With DFT-PBE, we obtain for SnSi$_7$ (space group Cm) ([100] axis strained uniaxially by +1.5%) a calculated band gap of 0.18 eV.

Calculations on Zr$_2$SiC (space group P6$_3$/mmc) with DFT-r2SCAN yield a calculated band gap of 0.00 eV.

With DFT-r2SCAN, we obtain for Mg2CdWN4 (space group Pc) a calculated band gap of 2.84 eV.

Calculations on LaCu$_2$ (space group P6/mmm) (under 7.5 GPa) with DFT-PBEsol yield a calculated band gap of 0.00 eV.

With DFT-r2SCAN, we obtain for La3FeSb6 (space group C2) a calculated band gap of 0.00 eV.

Calculations on Rb2Sn2O3 (space group R-3m) with DFT-r2SCAN yield a calculated band gap of 1.37 eV.

With HSE06@PBE, we obtain for GaAl$_3$N$_4$ (space group I$\bar{4}$2m) a calculated band gap of 4.66 eV. Experiment gives GaAl3N4 (alloy, P63mc) a band gap of 5.2 eV (film, doped, 295 K, photoluminescence).

With HSE06@PBE, we obtain for SnSi$_5$C$_6$ (space group P3m1) a calculated band gap of 1.61 eV.

With DFT-HSE06, we obtain for CaSO$_4$ (space group P4$_2$nm) a calculated band gap of 6.32 eV.

Calculations on Mn$_2$Al$_2$O$_5$(OH)$_3$ (space group Pm) with r2SCAN+rVV10 yield a calculated band gap of 1.26 eV.

Calculations on LaYAl$_2$O$_6$ (space group R32) (-2.4% isotropic strain within the (0001) plane) with HSE06@PBE yield a calculated band gap of 6.43 eV.

Calculations on CsCu$_4$Se$_3$ (space group P4/mmm) with r2SCAN+rVV10 yield a calculated band gap of 0.00 eV.

With DFT-HSE06, we obtain for RbCuO (space group Cmcm) a calculated band gap of 2.42 eV.

With WC, we obtain for KCaF$_3$ fluoroperovskite (space group Pm$\bar{3}$m) a calculated band gap of 6.32 eV. Experiment gives KCaF3 (Pnma) a band gap of 10.86 eV.

With DFT-r2SCAN, we obtain for PbAg$_2$S$_2$ (space group P$\bar{3}$m1) a calculated band gap of 0.57 eV.

Calculations on MgZn$_2$S$_3$ (space group Imm2) with DFT-r2SCAN yield a calculated band gap of 3.10 eV.